Calculated properties

| compound | space group | case | expt. | theory | theoretical band gap [eV] |
|---|---|---|---|---|---|
| Zn3Ga2Se6 | R3 | -1% biaxial strain in the (10-10) plane | - | HSE06 | 2.2 |
| C13H16FNO | P21 | - | - | HSE06 | 4.8 |
| GeO2 | C2/c | - | GeO2 (amorphous): optical gap = 5.6 eV (absorption edge, fused glass) | HSE06 | 5.4 |
| PdTi4S8 | C2/m | - | - | HSE06 | 0.0 |
| LuSb5TeO12 | P1 | - | - | r²SCAN+D3(BJ) | 2.8 |
| KCoIrCl6 | C2 | - | - | HSE06 | 3.5 |
| CeTi7O16 | Cm | - | - | HSE06 | 3.2 |
| Sc2IrAg (110) surface | Fm-3m | 4.6 Å film | - | HSE06 | 0.0 |
| TaSe2 | Fmm2 | - | TaSe2 (P63/mmc): band gap = 0 eV (a metal, no gap) | r²SCAN+rVV10 | 0.2 |
| MnHgF2 | C2/m | +2% biaxial strain in the (001) plane | - | GW (G0W0 from r²SCAN) | 1.7 |
| C15H15Cl5Cu5N3S3 | Cm | - | - | HSE06 | 2.6 |
| Cs4KCuO2S | P4/mmm | - | - | DD-r²SCANH | 3.3 |